Calculated properties

In experiments on BiSbO4 (C2/c), the volume is 12.86 Å³/atom (293 K, diffraction). Within r²SCAN, kyawthuite (BiSbO4) is found to have a cell volume per atom of 13.1 Å^3/atom.
Within r2SCAN+U, KNa2CeI6 (space group R3) is found to have a cell volume per atom of 43.3 Å^3/atom.
Cr3N (space group P6322) was studied in r²SCAN, where its cell volume per atom equals 10.0 Å^3/atom.
Within GGA-PBEsol, Sr3Hf2PbO9 (space group P-3m1) is found to have a cell volume per atom of 14.2 Å^3/atom.
Within r²SCAN, TiMn2Ga (space group Fm-3m) (remark: doubtful) is found to have a cell volume per atom of 14.2 Å^3/atom.
BeCdAs4 (space group F222) was studied in r2SCAN+rVV10, where its cell volume per atom equals 21.1 Å^3/atom.
Within r2SCAN+rVV10, Rb2NbI5Br (space group I4mm) is found to have a cell volume per atom of 39.5 Å^3/atom.
MgIn8 (space group I4/mmm) was studied in r²SCAN, where its cell volume per atom equals 25.4 Å^3/atom.
RbCmSe2 (space group R-3m) was studied in r2SCAN+rVV10, where its cell volume per atom equals 31.4 Å^3/atom.
orthorhombic KCN (space group Pmmn) was studied in r²SCAN, where its cell volume per atom equals 22.6 Å^3/atom.
Within r2SCAN+rVV10, Sr(NH3)2Te (space group C2/c) is found to have a cell volume per atom of 13.5 Å^3/atom.
Hf6PtBi (space group Pm-3) was studied in r²SCAN, where its cell volume per atom equals 20.8 Å^3/atom.
TaV5Sn2 (space group P-4m2) was studied in r²SCAN, where its cell volume per atom equals 16.1 Å^3/atom.
In2Ga3P4Sb (space group Cm) was studied in HSEsol, where its cell volume per atom equals 23.4 Å^3/atom.
Within SevenNet-0 (machine-learned potential), In3GaSbAs3 (space group Amm2) is found to have a cell volume per atom of 29.7 Å^3/atom.
Experiment gives SrPt5 (P6/mmm) a volume of 18.35 Å³/atom (diffraction). CaCu5-type SrPt5 was studied in HSEsol, where its cell volume per atom equals 18.1 Å^3/atom.
NiAuAl (space group P4/nmm) was studied in r2SCAN+rVV10, where its cell volume per atom equals 13.7 Å^3/atom.
Within r²SCAN, Ti2Au2Ga (space group Cmmm) is found to have a cell volume per atom of 16.8 Å^3/atom.
When InTaO4 (P2/c) is measured, the volume is 11.98 Å³/atom (diffraction). Within r2SCAN+rVV10, InTaO4 (space group Cmcm) is found to have a cell volume per atom of 14.5 Å^3/atom.
Pb2Zn2STe3 (space group R3m) was studied in DFT-LDA, where its cell volume per atom equals 31.3 Å^3/atom.
Within r²SCAN, Li6US6 (space group R-3m) is found to have a cell volume per atom of 21.8 Å^3/atom.
Within r2SCAN0, CsMgBeCl5 (space group P1) is found to have a cell volume per atom of 28.6 Å^3/atom.
Within GGA-PBEsol, Cu2ZnIn2Se5 (space group Cm) is found to have a cell volume per atom of 23.7 Å^3/atom.
Within optPBE-vdW, NiAu2Zn3 (space group P4/mmm) is found to have a cell volume per atom of 15.1 Å^3/atom.